First-principles data

| crystal | space group | system | theory | remark | result | expt. |
|---|---|---|---|---|---|---|
| SnGeBi4Te8 | C2/m | - | SCAN | doubtful | hole mass (harmonic mean over directions) 0.126 m_e | - |
| β-(AlxGa1−x)2O3 (x = 0.75)/β-(AlxGa1−x)2O3 (x = 0.375) on a (010) β-Al1.5Ga0.5O3 substrate | - | - | a dielectric-dependent hybrid+SOC | - | electron barrier from the first layer into the second -0.759 eV; calculated first layer's gap 7.064 eV; calculated second layer's gap 6.154 eV | - |
| cubic GaAs | - | Mg(Ga)–Se(As) complex | DFT-HSE06 | shallow levels aren't counted | only stable charge 0 e | - |
| In2Ga3As2Sb3 | Imm2 | (100) surface, 8.6 Å film | DFT-r2SCAN | - | surface energy 0.5 J/m² | - |
| TlHgF6 | P-1 | - | r2SCAN+rVV10 shifted to the HSE06 gap | - | refractive index at long wavelengths 1.91; electronic permittivity 3.64; refractive index at 589 nm 2.40; birefringence at long wavelengths 0.347; birefringence at 589 nm 1.284; onset of direct absorption at 1 per μm 2.02 eV | - |
| CdZnS2 | P3m1 | - | DFT-r2SCAN | without LO-TO splitting | highest zone-center phonon 338 cm⁻¹ | - |
| AuPt2IrBa8 | Cmmm | - | DFT-r2SCAN | - | plasma frequency 1.65 eV; rms Fermi velocity 3.63 ×10⁵ m/s; lowest plasma frequency 1.49 eV; highest plasma frequency 1.74 eV | - |
| InPbSe2 | Cm | - | r2SCAN+rVV10 | - | mean Bader basin volume (Pb) 27.6 Å³; mean Bader basin volume (In) 22.9 Å³; mean Bader basin volume (Se) 33.5 Å³ | - |
| Ga2IrRhLi4 | P-4m2 | - | DFT-r2SCAN | - | colour CIELAB (L*) 84; colour CIELAB (a*) -1; colour CIELAB (b*) 5; colour CIELAB (C*) 5 | - |
| Ba2GeSi3O10 | P2_1 | - | r2SCAN+SOC | - | valence spin splitting 3 meV; conduction spin splitting 0.00 meV | - |
| a-Si–Sb–Te–S (6 at.% Si, 23 at.% Sb, 60 at.% Te and 11 at.% S) | - | - | r2SCAN with HSE06's shift | a learned potential made the glass | refractive index at 1550 nm 4.414 | - |
| VBeKO4 | I-4 | - | DFT-r2SCAN | - | calculated band gap 3.9 eV | - |
| Ba2Ag2AsBi | P-6m2 | - | DFT-r2SCAN | - | lowest optical phonon at the zone centre (negative if imaginary) 42.05 cm⁻¹ | - |
| Cd2SO6H2 | C2/c | O(i) center, in the growth that favours it most | r2SCAN with HSE06 band edges | - | formation energy with Fermi level in mid gap 2.74 eV | - |
| MnGaGe | P4/nmm | -0.8% uniaxial strain along [100] | PBEsol+DMFT | - | largest lasting moment of a d shell in the paramagnet 2.381 μB; largest instantaneous moment of a d shell 2.882 μB | - |
| GaAgGeS4 | I-4 | Al(Ge) center | r2SCAN with HSE06 band edges | further charges may be stable | transition level above valence band (0/-1) 0.61 eV; transition level below conduction band (0/-1) 2.46 eV | - |
| MgO | Fm-3m | Ga on Mg's site next to Sc on Mg's site | DFT-r2SCAN | - | binding energy (positive if they attract) (Ga_Mg(+1) + Sc_Mg(+1) → Ga_Mg–Sc_Mg(+2)) -0.48 eV; binding energy (positive if they attract) (Ga_Mg(-1) + Sc_Mg(+1) → Ga_Mg–Sc_Mg(0)) 0.68 eV; binding energy (positive if they attract) (Ga_Mg(-1) + Sc_Mg(0) → Ga_Mg–Sc_Mg(-1)) 0.56 eV | - |
| CuIrZr2 | P2_1/m | - | DFT-r2SCAN | - | calculated band gap 0.0 eV | - |
| InPt9Fe2 | P4/mmm | - | DFT-r2SCAN | - | bulk modulus 237 GPa | - |
| double perovskite NbYSr2O6 | - | - | DFT-r2SCAN | - | volume 14 Å³ per atom | volume = 14.05 Å³/atom (293 K, diffraction) |
| CuTe | P4/nmm | - | r2SCAN+rVV10 | - | interband ε2 (3 eV) 2.2; interband ε2 (5 eV) 8.5 | - |
| GaZnPdRu | Pmmm | - | DFT-r2SCAN | - | colour CIELAB (L*) 76; colour CIELAB (a*) 3; colour CIELAB (b*) 0.00; colour CIELAB (C*) 3 | - |
| HfZnCl6 | P-31c | - | r2SCAN+rVV10 | - | electron effective mass 2.60 electron masses | - |
| Mn5CaCl12 | C2/m | - | r2SCAN+U+rVV10 | - | shear modulus 12.2 GPa; Young's modulus 31.1 GPa; Poisson ratio 0.27; density 2.90 g/cm³; hydrostatic bulk modulus 19.8 GPa; universal anisotropy index 2.4 | - |
| V3Ti2C4 | C2/m | (001) facet, 19.0 Å film | DFT-r2SCAN | - | mean distance to the nearest neighbour 2.014 Å; distance between the film's outermost nuclei 17.53 Å; shortest distance between two atoms 1.965 Å | - |
| Ni(BrO4)2·6H2O | P-3 | - | r2SCAN+rVV10 | - | field gradient Vzz (Ni) 0.156 ×10²¹ V/m²; field gradient's asymmetry (Ni) 0.00; quadrupole coupling size (Ni) 0.610 MHz; highest NQR line (Ni) 0.305 MHz; field gradient Vzz (Br) -0.22 ×10²¹ V/m²; field gradient's asymmetry (Br) 0.00 | - |
| TaErCa2O6 | R3 | (11-20) facet | HSE06, as a correction to r2SCAN | a learned potential puts a cut that couldn't be used 0.35 J/m² lower; 4f levels left out | surface electron affinity by HSE06 1.16 eV; surface ionisation energy by HSE06 7.54 eV | - |
| Tl2VBr4F2 | I4/mmm | - | r2SCAN+U+rVV10 | - | mean Bader charge (Tl) 0.72 e; mean Bader charge (V) 2.03 e; mean Bader charge (Br) -0.55 e; mean Bader charge (F) -0.63 e | - |
| Ga3AlMg4As4O4 | P1 | - | DFT-PBEsol | doubtful | mean electronic relative permittivity 8.537; long-wavelength refractive index (mean over directions) 2.922 | - |
| Ti10SrBa9O30 | P4 | - | B3LYP | - | electronic permittivity 4.72 | - |
| Cu2SiTe4 | P-42m | - | r2SCAN+rVV10 | - | reflectance (450 nm) 25 %; reflectance (550 nm) 18 %; reflectance (633 nm) 18 %; reflectance (650 nm) 19 % | - |
| fluorite-type NiSi2 | - | migration of the helium interstitial | DFT-r2SCAN | - | migration barrier (in all three dimensions) 3.61 eV | - |